{"formula": "ordered Rb0.5K0.5ClF6", "sg": "R-3, no. 148", "case": "(11-20) plane strained biaxially by +2%", "xc": "LDA (VWN)", "calculated smallest direct gap [eV]": 3.516}
{"formula": "BiN2F5", "sg": "Immm, no. 71", "case": "under biaxial strain of +3% in the (100) plane, other dimensions fixed", "xc": "HSE06+D3", "calculated smallest direct gap [eV]": 4.687, "energy relative to the unstrained cell [meV/atom]": -0.574, "mean in-plane stress, positive in tension [GPa]": 0.355}
{"formula": "germanium ditelluride", "sg": "Fdd2, no. 43", "case": "(001) plane strained biaxially by -3%", "xc": "DD-r2SCANH", "calculated smallest direct gap [eV]": 1.355}
{"formula": "Cs2PbSe2O8", "sg": "R-3m, no. 166", "xc": "WC", "calculated smallest direct gap [eV]": 3.961}
{"formula": "ordered CsBa0.5Sr0.5TeF", "sg": "P4mm, no. 99", "case": "at 6 GPa", "xc": "SCAN0", "calculated smallest direct gap [eV]": 2.590}
{"formula": "gallium vanadate", "sg": "C2/m, no. 12", "case": "at the lattice parameters of GaNbO4", "xc": "DFT-r2SCAN", "calculated smallest direct gap [eV]": 2.446}
{"formula": "carbon dioxide", "sg": "P42/mnm, no. 136", "case": "at 1.5 GPa", "xc": "sX-LDA", "calculated smallest direct gap [eV]": 8.545, "hole mass (harmonic mean over directions) [m_e]": 2.599}
{"formula": "ordered In0.2Al0.8Sb", "sg": "I-4m2, no. 119", "xc": "HSE03", "calculated smallest direct gap [eV]": 1.510}
{"formula": "ordered PtS1.75Te0.25", "sg": "R3m, no. 160", "case": "at the lattice parameters of Mo4S7Te", "xc": "DFT-HSE06", "calculated smallest direct gap [eV]": 1.090}
{"formula": "Pb3STe2", "sg": "Imm2, no. 44", "case": "at the lattice parameters of Hg3STe2", "xc": "DFT-HSE06", "remark": "doubtful: the cells may differ in a second way, such as a distortion that only some of them made, so their differences needn't come from the stated change", "calculated smallest direct gap [eV]": 0.679}
{"formula": "Cs2NaInH6", "sg": "Fm-3m", "case": "at 1.5 GPa", "xc": "DFT-HSE06", "calculated smallest direct gap [eV]": 2.778}
{"formula": "C13H10N4O5", "sg": "C2, no. 5", "xc": "HISS", "calculated smallest direct gap [eV]": 3.431}
{"formula": "BeMg3Te4", "sg": "Cm, no. 8", "case": "uniaxially strained by -1.5% along [010]", "xc": "DFT-HSE06", "calculated smallest direct gap [eV]": 3.067}
{"formula": "ordered Fe2Si1.5Ge1.5", "sg": "C222, no. 21", "xc": "revTPSS", "calculated smallest direct gap [eV]": 0.170}
{"formula": "Cd2Pb3Sn3S8", "sg": "Pmm2", "case": "+0.5% uniaxial strain along [100]", "xc": "DFT-HSE06", "calculated smallest direct gap [eV]": 0.196}
{"formula": "AgLi2LaP2", "sg": "P-3m1, no. 164", "xc": "DFT (LDA)", "remark": "doubtful: the gap is so narrow that the bands may be crossed or inverted", "calculated smallest direct gap [eV]": 0.145}
{"formula": "AuInS2", "sg": "P42/m, no. 84", "case": "(001) plane strained biaxially by -0.5%", "xc": "DFT (LDA)", "calculated smallest direct gap [eV]": 2.923}
{"formula": "ordered Mg0.5Cd0.25Zn0.25Se", "sg": "P-4m2, no. 115", "case": "(110) plane strained biaxially by -1%", "xc": "r2SCANh", "calculated smallest direct gap [eV]": 2.767}
{"formula": "zinc-blende magnesium telluride", "xc": "DFT-HSE06", "calculated smallest direct gap [eV]": 3.247, "measured": "band gap 3.5 eV (quoted in the Experimental column of Table 1)"}
{"formula": "wurtzite boron phosphide", "case": "(11-20) plane strained biaxially by +0.75%", "xc": "DFT-HSE06", "calculated smallest direct gap [eV]": 3.542, "energy relative to the unstrained cell [meV/atom]": 1.907, "mean in-plane stress, positive in tension [GPa]": 3.471, "measured": "BP (F-43m): smallest direct gap 4.25 eV (film, photo- and electroreflectance)"}
{"formula": "arsenic sulfoiodide", "sg": "P3m1, no. 156", "case": "at the lattice parameters of SbSI", "xc": "GW (G₀W₀@r2SCAN)", "calculated smallest direct gap [eV]": 2.191}
{"formula": "BeHg2ZnTe4", "sg": "R3m", "case": "+1.2% biaxial strain in the (10-10) plane", "xc": "DFT-HSE06", "calculated smallest direct gap [eV]": 0.705, "energy relative to the unstrained cell [meV/atom]": 2.231, "mean in-plane stress, positive in tension [GPa]": 0.972}
{"formula": "wurtzite MgSe", "sg": "P63mc", "case": "+1.2% biaxial strain in the (11-20) plane", "xc": "DD-r2SCANH", "calculated smallest direct gap [eV]": 4.423, "measured": "unstrained MgSe (zincblende, F-43m): band gap 4.0 eV"}
{"formula": "BaBiPO6", "sg": "P312, no. 149", "xc": "DFT-HSE06", "calculated smallest direct gap [eV]": 3.200}